Computed values

tetragonal FeLiP (space group P4/nmm, no. 129) / time-dependent LDA / main peak of electron energy loss by TDDFT 19.2 eV
tetragonal WNa2O4 (space group I-42d, no. 122) / HSE06 / theoretical least direct gap 6.14 eV / density 4.05 g/cm³ / energy above competing phases 17 meV/atom
orthorhombic BiP (space group Cmc21, no. 36) / r2SCAN / density 7.20 g/cm³ / energy above competing phases 118 meV/atom / cohesive energy 2.72 eV/atom
trigonal CsSbTeO6 (space group P312, no. 149) / r2SCAN / density 4.84 g/cm³ / cohesive energy 4.00 eV/atom
cubic ZrRb2F6 (space group Fm-3m, no. 225) / r²SCAN0 / energy of formation -3.7 eV/atom
Heusler SnNi2Mg / PBE / net moment 0.0 μB/atom
cubic AlRhLi2 (space group F-43m, no. 216) / PBEsol / bulk modulus 88 GPa
cubic NiZrGe (space group F-43m, no. 216), using the TiNiGe cell parameters / WC / theoretical smallest direct gap 0.901 eV
rhombohedral Ti3Hf2O10 (space group R-3m, no. 166) / WC / theoretical smallest direct gap 1.557 eV
hexagonal UO3 (space group P6322, no. 182) / r2SCAN / density 8.08 g/cm³ / cohesive energy 6.66 eV/atom; vs experiment: UO3 (orthorhombic): density 7.29 g/cm³
tetragonal ZrCl4 (space group I41/amd, no. 141) / r²SCAN+rVV10 / volume 22 Å³/atom; vs experiment: ZrCl4 (P2/c): volume 27.82 Å³/atom (diffraction)
ThCr2Si2-type Co2LaP2 / PBE / density 6.61 g/cm³ / energy above competing phases -26 meV/atom / cohesive energy 5.26 eV/atom / states at Fermi level 0.69 per eV per atom
rhombohedral Pt3Mg2O8 (space group R-3m, no. 166) / Boltzmann equation in r²SCAN / share of the lattice thermal conductivity that is tunnelling between modes at 300 K by the Boltzmann equation in r2SCAN 2 % / mean lattice thermal conductivity at 300 K by the Boltzmann equation in r2SCAN 21.36 W/(m K) / ratio of the best direction's lattice thermal conductivity to the worst's at 300 K by the Boltzmann equation in r2SCAN 2.24 / lattice thermal conductivity in its worst direction at 300 K by the Boltzmann equation in r2SCAN 11.69 W/(m K) / mean width of the phonons, as a share of their frequency, at 300 K by the Boltzmann equation in r2SCAN 1.4 % / lattice thermal conductivity in r2SCAN at 300 K in grains of 20 nm 5.6 W/(m K)
tetragonal HgMgS2 (space group P-4m2, no. 115) / revPBE+D3(BJ) / hole mass (harmonic mean over directions) 0.410 m_e
trigonal GeSi2 (space group P-3m1, no. 164), neutral silicon-on-germanium antisite defect, biaxial ε∥ = +1% in (0001) ({111} in cubic indices), 24 atoms/cell / HSE06 / theoretical widest gap near the Fermi level 1.135 eV / theoretical gap between filled and empty levels 1.135 eV
monoclinic CuVO5P (space group Cc, no. 9) / r²SCAN+rVV10 / volume 11 Å³/atom